Q: What Néel temperature has been measured for Mn(BiTe2)2 (R-3m, from the magnetic susceptibility, on a single crystal)?
A: 24.5 K.